{"formula": "MgF2", "sg": "Pbcn", "measured": "bulk modulus = 69 GPa (α-PbO2 type); MgF2 (P42/mnm): volume = 10.88 Å³/atom (diffraction); MgF2 (rutile, P42/mnm): Grüneisen parameter = 1.211 (293 K, using Hill average bulk modulus, pulse ultrasonic); MgF2 (sellaite, P42/mnm): heat capacity = 61.59 J/(mol K) (298 K)", "xc": "first-order quasi-harmonic phonons in HSE06 (with r²SCAN's k-mesh correction)", "mean Grüneisen parameter at 300 K by HSE06": 1.10, "thermal pressure coefficient at 300 K by HSE06 [MPa/K]": 3.39, "Reuss bulk modulus at 300 K by HSE06 [GPa]": 92.2, "heat capacity at constant pressure at 300 K by HSE06 [J/(mol K)]": 61.8, "volume at 300 K with vibrations by HSE06 [Å³ per atom]": 11.02}
{"formula": "CdCuPdLu", "sg": "No. 216", "xc": "DFT-r2SCAN", "energy above hull [meV/atom]": 82, "cohesive energy [eV/atom]": 3.81, "states at Fermi level [per eV per atom]": 0.47, "unenhanced Sommerfeld coefficient [mJ/(mol K²)]": 4.48, "density [g/cm³]": 10.64}
{"formula": "Ni2La3N6", "sg": "No. 139", "case": "same cell size and shape as La3Ni2O6", "xc": "PBEsol+DMFT", "electronic heat capacity coefficient γ [mJ/(mol K²)]": 18.60}
{"formula": "Sn3La7", "sg": "No. 12", "xc": "DFT-r2SCAN", "energy above hull [meV/atom]": 35, "cohesive energy [eV/atom]": 4.36, "states at Fermi level [per eV per atom]": 1.05, "unenhanced Sommerfeld coefficient [mJ/(mol K²)]": 24.7, "density [g/cm³]": 6.81, "formation energy with spin-orbit coupling [eV/atom]": -0.632}
{"formula": "Mn2C", "sg": "No. 194", "case": "same cell size and shape as Mn2N", "xc": "PBEsol+DMFT", "electronic heat capacity coefficient γ [mJ/(mol K²)]": 4.218}
{"formula": "stannite-type SnHgCu2Te4", "measured": "density = 6.81 g/cm³ (tetragonal, calculated from lattice parameters, X-ray diffraction)", "xc": "r²SCAN+rVV10", "energy above hull [meV/atom]": 2, "cohesive energy [eV/atom]": 2.98, "states at Fermi level [per eV per atom]": 0.03, "unenhanced Sommerfeld coefficient [mJ/(mol K²)]": 0.48, "density [g/cm³]": 6.68, "formation energy with spin-orbit coupling [eV/atom]": -0.164}
{"formula": "Np2C3 (neptunium sesquicarbide)", "sg": "No. 220", "measured": "density = 12.785 g/cm³ (X-ray)", "xc": "DFT-r2SCAN", "energy above hull [meV/atom]": 0.0, "cohesive energy [eV/atom]": 6.62, "states at Fermi level [per eV per atom]": 0.42, "unenhanced Sommerfeld coefficient [mJ/(mol K²)]": 5.00, "density [g/cm³]": 12.14, "formation energy with spin-orbit coupling [eV/atom]": -0.301}
{"formula": "amorphous InZnAlOx (In:Zn:Al = 79:11:10)", "xc": "r²SCAN+rVV10", "remark": "a learned potential made the glass", "vibrational entropy at 300 K [k_B per atom]": 2.63, "zero-point energy [meV/atom]": 62.3}